Compound	Space group	Case	experiment	Theory	Volume [Å³/atom]
PdGe3P4	I-42m	-	-	DFT-PBEsol	20.0
monoclinic ordered Na₀.₅Li₀.₅Cl₀.₅I₀.₅	Cc	-	-	DFT-r2SCAN	30.4
D019 SnNi₃	-	-0.8% biaxial strain in the (0001) plane	unstrained SnNi3 (P63/mmc): volume 12.89 Å³/atom (diffraction)	PET-OMAD-S (machine-learned potential)	12.3
Na3FeMo2O9	R3m	-	-	r2SCAN+U	13.6
Ga3AlSbAs3	Amm2	-	-	DFT-PBEsol	24.5
monoclinic Ta₂BiGaO₈	Cm	-	-	DFT-PBEsol	12.6
Mg2Ag5Au	Pbam	-	-	DFT-r2SCAN	17.4
tetragonal carbon ditelluride (CTe₂)	P4₂/mnm	at 0.5 GPa	-	HSE06+D3	36.2
monoclinic MgCa₅Te₄S₂	C2/m	-	-	DFT-r2SCAN	28.6
hexagonal InScK₂O₄	P6̄m2	+1% biaxial strain in the (0001) plane	-	DFT-HSE06	14.4
K2CeTeO6	Fm-3m	-	-	DFT-r2SCAN	14.4
orthorhombic AlZrHf₂N	Cmcm	-	-	DFT-r2SCAN	16.9
orthorhombic GaRhTi₆	Amm2	-	-	DFT-r2SCAN	16.3
monoclinic KBeCmF₆	P2₁/m	-	-	DFT-r2SCAN	14.0
monoclinic K₃BS₃	P2₁/c	-	volume 25.76 Å³/atom (diffraction)	DFT-r2SCAN	26.4
rhombohedral ZnCuPtSr	R3m	-	-	DFT-r2SCAN	21.4
MnRhSi	Pnma	-	-	DFT-r2SCAN	13.9
monoclinic Au₄Ca₃Sb₂	C2/m	-	-	DFT-r2SCAN	24.5
rhombohedral TaCaN₂	R3̄m	-	-	DFT-PBEsol	11.8
monoclinic C₈H₂O₄F₄·2H₂O	P2₁/c	-	volume 10.53 Å³/atom (293 K, diffraction)	r2SCAN+rVV10	9.5
monoclinic Ta₂HfMg₃La₄Ba₂O₁₈	P2₁/c	-	-	DFT-r2SCAN	13.2
trigonal TaTlTeO₆	P312	-	-	DFT-r2SCAN	16.7
Y2Zn12Al5	R-3m	-	-	DFT-r2SCAN	16.1
tetragonal Sn₂GaMgBa	I4̄m2	-	-	MS2	28.3
C11H15BO3	P-1	-	-	r2SCAN+rVV10	8.7
Ca2TaVO6	P21/c	-	-	r2SCAN+U	11.7
HoCoFeCl7	C2	-	-	r2SCAN+U+rVV10	22.6
ZnNiVO4	Imma	-	-	r2SCAN+U	10.4
monoclinic AgCu₂ScY₂O₆	C2	-	-	DFT-PBEsol	14.5
orthorhombic MgSi	Pnma	-	-	vdW-DF-cx	19.2
Ba2ZrSnO6	Fm-3m	-	-	HSE12	14.3
orthorhombic GaNi₂Zr₂	Cmmm	-	-	DFT-r2SCAN	16.3